Calculated properties

Compound & Symmetry & Case & experiment & Functional & Volume [Å³/atom] \\
\hline
Ba3Al2Sn2 & Immm & - & volume = 35.41 Å³/atom (diffraction) & r2SCAN & 36.1 \\
MgO & Fm-3m & -2.4% biaxial strain in the (111) plane & unstrained MgO (Fm-3m): volume = 9.35 Å³/atom (300 K, diffraction) & rigid-ion Morse (force field) & 9.2 \\
MoTiGe2Si2 & F222 & - & - & r2SCAN & 14.6 \\
Li2Co2(SO4)3 & Fmm2 & - & - & r²SCAN+U & 10.8 \\
Hf3Al2 & P42/mnm & - & - & r2SCAN & 19.6 \\
rock-salt SrO & Fm-3m & +0.75% biaxial strain parallel to (001) & unstrained SrO (Fm-3m): volume = 17.01 Å³/atom (diffraction) & LDA & 16.6 \\
Zr3Sc & Pm-3m & - & - & r2SCAN & 23.4 \\
In2AlN3 & I-4m2 & under uniaxial strain of +2.4% in the [001] direction & - & PET-OMat-S (machine-learned potential) & 14.1 \\
AgInGeSe4 & I-4 & - & - & r2SCAN & 26.7 \\
SrHgSi & P63/mmc & - & - & r²SCAN+rVV10 & 25.8 \\
LaI2 & Fm-3m & - & LaI2 (I4/mmm): volume = 35.81 Å³/atom (diffraction) & r2SCAN & 40.3 \\
double perovskite LiBa2OsO6 & - & - & volume = 13.31 Å³/atom (diffraction) & r2SCAN & 13.3 \\
CuAl3 & P4/mmm & - & - & PBE & 15.1 \\
LiCuO2 & P3m1 & - & - & r2SCAN & 9.3 \\
CaRu2Os2B4 & P-4m2 & - & - & PBE & 11.8 \\
antifluorite Rb2S & Fm-3m & - & volume = 37.31 Å³/atom (diffraction) & PET-OMat-S (machine-learned potential) & 40.1 \\
ordered Zr0.5Ti0.5WN2 & I-4m2 & - & - & PET-MAD-S 1.6 (machine-learned potential) & 10.4 \\
Mn2F7 & C2 & - & - & r²SCAN+U & 11.8 \\
TaTiRu2 & P4/mmm & - & - & r2SCAN & 15.0 \\
Th2AsON & P3m1 & - & - & HSE06 & 19.7 \\
RbMnFeS3 & C2/m & - & - & r2SCAN & 25.0 \\
BaMg2PbH2 & P-3m1 & - & - & r2SCAN & 23.8 \\
NaHg2InO4 & C2/m & - & - & r²SCAN+rVV10 & 15.0 \\
CuAlSiSe4 & P222 & - & - & HSEsol & 22.2 \\
RbOH·H2O & Cmc21 & - & - & r²SCAN+rVV10 & 11.4 \\
LiIrGa2 & Fm-3m & at a pressure of 12 GPa & LiIrGa2 (Fm-3m) at ambient pressure: volume = 13.53 Å³/atom (diffraction) & PBEsol & 12.7 \\
zinc-blende ZnS & F-43m & -1.5% biaxial strain in the (001) plane & unstrained ZnS (F-43m): volume = 20.51 Å³/atom (diffraction) & PBEsol & 19.0 \\
K10Pd5Cl24 & P4/mmm & - & - & HSEsol & 28.4 \\
B2AsSb & R3m & at a pressure of 2 GPa & - & LDA & 15.2 \\
TbNi2Sb2 & P4/nmm & - & - & r2SCAN & 19.2 \\
RbBaGdH6 & P21 & - & - & r2SCAN & 15.9 \\
PtCoO2 & R-3m & - & - & PBEsol & 10.1 \\